First-principles data

MgHgSe₂ in R3m
functional: r2SCAN+rVV10
isochoric heat capacity (50 K): 40.8 J/(mol K)
isochoric heat capacity (100 K): 68.4 J/(mol K)
isochoric heat capacity (200 K): 88.8 J/(mol K)
isochoric heat capacity (298 K): 94.4 J/(mol K)
isochoric heat capacity (600 K): 98.4 J/(mol K)
isochoric heat capacity (1000 K): 99.2 J/(mol K)

Bi₂GeO₅ in Cm
functional: r2SCAN meta-GGA
isochoric heat capacity (50 K): 43.2 J/(mol K)
isochoric heat capacity (100 K): 79.2 J/(mol K)
isochoric heat capacity (200 K): 129.6 J/(mol K)
isochoric heat capacity (298 K): 157.6 J/(mol K)
isochoric heat capacity (600 K): 186.4 J/(mol K)
isochoric heat capacity (1000 K): 194.4 J/(mol K)

MgZn₂TeO₆ in C2/c
functional: r2SCAN meta-GGA
isochoric heat capacity (50 K): 24 J/(mol K)
isochoric heat capacity (100 K): 70 J/(mol K)
isochoric heat capacity (200 K): 143 J/(mol K)
isochoric heat capacity (298 K): 185 J/(mol K)
isochoric heat capacity (600 K): 229 J/(mol K)
isochoric heat capacity (1000 K): 242 J/(mol K)

SrSiTeO6 in P312
functional: r2SCAN meta-GGA
isochoric heat capacity (50 K): 20.7 J/(mol K)
isochoric heat capacity (100 K): 54.9 J/(mol K)
isochoric heat capacity (200 K): 113.4 J/(mol K)
isochoric heat capacity (298 K): 153.9 J/(mol K)
isochoric heat capacity (600 K): 201.6 J/(mol K)
isochoric heat capacity (1000 K): 215.1 J/(mol K)

Ag₂PO₄ in I4/mmm
functional: r2SCAN meta-GGA
isochoric heat capacity (50 K): 44.8 J/(mol K)
isochoric heat capacity (100 K): 74.9 J/(mol K)
isochoric heat capacity (200 K): 109.2 J/(mol K)
isochoric heat capacity (298 K): 129.5 J/(mol K)
isochoric heat capacity (600 K): 157.5 J/(mol K)
isochoric heat capacity (1000 K): 168.0 J/(mol K)

Mg2ZnSeS2 in Cmc21
functional: r2SCAN meta-GGA
isochoric heat capacity (50 K): 33.6 J/(mol K)
isochoric heat capacity (100 K): 75.6 J/(mol K)
isochoric heat capacity (200 K): 120.0 J/(mol K)
isochoric heat capacity (298 K): 134.4 J/(mol K)
isochoric heat capacity (600 K): 145.8 J/(mol K)
isochoric heat capacity (1000 K): 148.2 J/(mol K)

SrCu₂(TeO₃)₂Cl₂ in P2₁
functional: r2SCAN meta-GGA
isochoric heat capacity (50 K): 74 J/(mol K)
isochoric heat capacity (100 K): 151 J/(mol K)
isochoric heat capacity (200 K): 228 J/(mol K)
isochoric heat capacity (298 K): 266 J/(mol K)
isochoric heat capacity (600 K): 306 J/(mol K)
isochoric heat capacity (1000 K): 317 J/(mol K)

Mg6MnO8 in Fm-3m
functional: r2SCAN+U
isochoric heat capacity (50 K): 9 J/(mol K)
isochoric heat capacity (100 K): 60 J/(mol K)
isochoric heat capacity (200 K): 194 J/(mol K)
isochoric heat capacity (298 K): 270 J/(mol K)
isochoric heat capacity (600 K): 344 J/(mol K)
isochoric heat capacity (1000 K): 363 J/(mol K)

Ca₂CdSb₂ in Pnma
functional: r2SCAN+rVV10
isochoric heat capacity (50 K): 55.5 J/(mol K)
isochoric heat capacity (100 K): 95.5 J/(mol K)
isochoric heat capacity (200 K): 116.0 J/(mol K)
isochoric heat capacity (298 K): 120.5 J/(mol K)
isochoric heat capacity (600 K): 123.5 J/(mol K)
isochoric heat capacity (1000 K): 124.5 J/(mol K)

SrSnS2 in P21/c
functional: r2SCAN+rVV10
isochoric heat capacity (50 K): 34.0 J/(mol K)
isochoric heat capacity (100 K): 65.6 J/(mol K)
isochoric heat capacity (200 K): 88.0 J/(mol K)
isochoric heat capacity (298 K): 94.0 J/(mol K)
isochoric heat capacity (600 K): 98.4 J/(mol K)
isochoric heat capacity (1000 K): 99.2 J/(mol K)

Na₂ZnPt₂O₆ in C2/m
functional: r2SCAN meta-GGA
isochoric heat capacity (50 K): 32 J/(mol K)
isochoric heat capacity (100 K): 87 J/(mol K)
isochoric heat capacity (200 K): 168 J/(mol K)
isochoric heat capacity (298 K): 212 J/(mol K)
isochoric heat capacity (600 K): 256 J/(mol K)
isochoric heat capacity (1000 K): 267 J/(mol K)

HoAsO4 in I41/amd
functional: r2SCAN meta-GGA
isochoric heat capacity (50 K): 18.0 J/(mol K)
isochoric heat capacity (100 K): 49.8 J/(mol K)
isochoric heat capacity (200 K): 88.8 J/(mol K)
isochoric heat capacity (298 K): 109.8 J/(mol K)
isochoric heat capacity (600 K): 135.6 J/(mol K)
isochoric heat capacity (1000 K): 144.0 J/(mol K)

pyrite-type PbO₂ in Pa-3
functional: r2SCAN meta-GGA
isochoric heat capacity (50 K): 15.0 J/(mol K)
isochoric heat capacity (100 K): 30.9 J/(mol K)
isochoric heat capacity (200 K): 51.0 J/(mol K)
isochoric heat capacity (298 K): 61.2 J/(mol K)
isochoric heat capacity (600 K): 70.8 J/(mol K)
isochoric heat capacity (1000 K): 73.2 J/(mol K)
measured: PbO2 (β, tetragonal, P42/mnm): heat capacity 64.6 J/(mol K) (298 K)

SrBiMnFeO₆ in R3
functional: r2SCAN+U
isochoric heat capacity (50 K): 34 J/(mol K)
isochoric heat capacity (100 K): 87 J/(mol K)
isochoric heat capacity (200 K): 164 J/(mol K)
isochoric heat capacity (298 K): 201 J/(mol K)
isochoric heat capacity (600 K): 235 J/(mol K)
isochoric heat capacity (1000 K): 244 J/(mol K)

RbAsF₆ in R-3
functional: r2SCAN meta-GGA
isochoric heat capacity (50 K): 55.2 J/(mol K)
isochoric heat capacity (100 K): 85.6 J/(mol K)
isochoric heat capacity (200 K): 132.0 J/(mol K)
isochoric heat capacity (298 K): 158.4 J/(mol K)
isochoric heat capacity (600 K): 186.4 J/(mol K)
isochoric heat capacity (1000 K): 194.4 J/(mol K)
measured: heat capacity 173.8 J/(mol K) (298.15 K, adiabatic calorimetry)

K₂ZnBr₄ in P2₁
functional: r2SCAN+rVV10
isochoric heat capacity (50 K): 96.6 J/(mol K)
isochoric heat capacity (100 K): 142.1 J/(mol K)
isochoric heat capacity (200 K): 164.5 J/(mol K)
isochoric heat capacity (298 K): 170.1 J/(mol K)
isochoric heat capacity (600 K): 173.6 J/(mol K)
isochoric heat capacity (1000 K): 174.3 J/(mol K)